First-principles data

GGA-PBE predicts that fcc Ir (space group Fm-3m) has a cell volume per atom of 15 Å³/atom. When it is measured, the volume is 14.15 Å³/atom (diffraction).